[HSE06] BiCl3 (space group #148): calculated Eg^dir = 4.16 eV
[r2SCAN] WVC (space group #31) (remark: without LO-TO splitting): maximum zone-center phonon frequency (no LO-TO splitting) = 722 cm-1
[r2SCAN+D3(BJ)] TiSiO4 (space group P2) (remark: doubtful): reciprocal of the direction-averaged inverse hole effective mass = 3.124 m_e
[r2SCAN+rVV10] AgKO2 (space group #63): crystallographic density Dx = 4.16 g/cc, energy above the convex hull of competing phases = 27 meV per atom, crystal binding energy relative to isolated atoms = 3.24 eV/atom
[HSEsol] PbCsBr3 (space group #63): calculated Eg^dir = 4.13 eV, crystallographic density Dx = 4.86 g/cc, energy above the convex hull of competing phases = 50 meV per atom; vs experiment: PbCsBr3 (orthorhombic, Pnma): density = 4.86 g/cm³
[r2SCAN+rVV10] vacancy-ordered double perovskite PdCs2I6: ΔHf = -0.94 eV/atom
[PET-MAD-S 1.6 (machine-learned potential)] Al5Sb2PAs2 (space group #8): GH = 35.26 GPa, Hill Young's modulus EH = 88.77 GPa, highest Γ-point phonon frequency of the simulation cell = 393.8 cm-1, enthalpy of mixing ΔH_mix from the Imm2 end members Al5P3As2 and Al5Sb3As2 = 25.97 meV per atom
[SevenNet-0+D3(BJ) (machine-learned potential)] Na2Si2O5 (space group #37): average volume per atom = 13.8 A^3/atom; vs experiment: Na2Si2O5 (P21/c): volume = 13.64 Å³/atom (diffraction)
[SCAN] Cu3Sb (space group #225): average volume per atom = 14.5 A^3/atom
[PBE] Cs2Li2GeO4 (space group P-1): crystallographic density Dx = 4.38 g/cc, energy above the convex hull of competing phases = -23 meV per atom, crystal binding energy relative to isolated atoms = 4.12 eV/atom
[r2SCAN+rVV10] SnCaRb2Po4 (space group #36): crystallographic density Dx = 6.11 g/cc, energy above the convex hull of competing phases = 23 meV per atom, crystal binding energy relative to isolated atoms = 3.04 eV/atom
[PBE] CdAu6Y (space group #123): shear modulus of elasticity = 19 GPa, modulus of elasticity = 53 GPa
[PBEsol] AlGaN2 (space group #156): bulk modulus K = 196 GPa
[PBEsol] Ga-I, external pressure of 10 GPa: room-temperature resistivity = 10.3 μΩ·cm; vs experiment: Ga (Cmce) at ambient pressure: resistivity = 15.2 μΩ cm (298 K, conductivity)
[PBE] ZnAu2Zr (space group #225): total magnetic moment per atom = 0.00 μB per atom
[PBE+D3(BJ)] 2H-SiC (space group P63mc), -2.25% biaxial strain in the (10-10) plane: strain-induced change in total energy = 19.01 meV per atom, avg. in-plane stress (+ = tension) = -13.46 GPa
[r2SCAN+rVV10] Ca2NaP (space group #194): ΔHf = -0.49 eV/atom
[r2SCAN+D4] C4HNBr3 (space group #2): ΔHf = 0.37 eV/atom
[HSE06] TiLi2GeO5 (space group #1): calculated energy band gap = 5.45 eV
[r2SCAN+rVV10] GaZnLi2 (space group #166): lowest of the three principal plasma energies = 7.03 eV, solar absorptance αs (flat surface) = 28 %, plasmonic quality factor −ε1/ε2 at 555 nm = 0.29, optical reflectivity at a wavelength of 555 nm = 27 %, visible light transmittance of a film 10 nm thick = 77 %, reflectance difference between polarizations at 555 nm = 13 points
[r2SCAN] SnRh4NiFe2 (space group #139): crystallographic density Dx = 10.46 g/cc, energy above the convex hull of competing phases = 13 meV per atom, crystal binding energy relative to isolated atoms = 5.12 eV/atom, total density of states (TDOS) at EF = 0.70 per eV per atom
[HSE06] SnCdNa2Te4 (space group #121): calculated Eg^dir = 1.16 eV
[r2SCAN+rVV10] Cu3Se2S (space group #63): crystallographic density Dx = 5.78 g/cc, energy above the convex hull of competing phases = -19 meV per atom, crystal binding energy relative to isolated atoms = 3.71 eV/atom, total density of states (TDOS) at EF = 0.31 per eV per atom
[PBEsol] D022 TaAl3 (space group I4/mmm) (remark: doubtful): room-temperature resistivity = 23.7 μΩ·cm; vs experiment: resistivity = 141.9 μΩ cm